According to r2SCAN+rVV10, CaYAsSe (R3m) has a volume of 25 A^3/atom. In experiments on SiSe2 (Ibam), the volume is 28.28 Å³/atom (diffraction). According to r2SCAN+rVV10, SiSe$_{2}$ (P$\bar{3}$m1, #164) has a volume of 22 A^3/atom. Experimentally, Ca3WO6 (P21/c) has a volume of 12.91 Å³/atom (diffraction). According to HSE06, Ca3WO6 (P21/c) has a volume of 13 A^3/atom. According to MACE-MPA-0 (machine-learned potential), Mg$_{2}$ZnCo$_{2}$O$_{5}$ (Imm2, #44) has a volume of 12 A^3/atom. At the rev-vdW-DF2 level, Ge9Te (Cmc21) shows a volume of 25 A^3/atom. At the r2SCAN level, CrPd$_{12}$Al$_{3}$ (P4/mmm, #123) shows a volume of 15 A^3/atom. At the r2SCAN+rVV10 level, BaAu$_{2}$GeSe$_{4}$ (C222$_{1}$, #20) shows a volume of 27 A^3/atom. According to r2SCAN+D3(BJ)-ATM, LaRh$_{2}$B$_{2}$P (I4/mmm, #139) has a volume of 15 A^3/atom. According to r2SCAN+U, Fr$_{2}$LiCeBr$_{6}$ (Fm$\bar{3}$m, #225) has a volume of 36 A^3/atom. According to r2SCAN, CoNi$_{2}$Pt (I4/mmm, #139) has a volume of 12 A^3/atom. According to PBEsol, LaPdGe$_{2}$Sn (I4mm, #107) has a volume of 22 A^3/atom. According to r2SCAN, Ni6SiSb (P4/mmm) has a volume of 11 A^3/atom.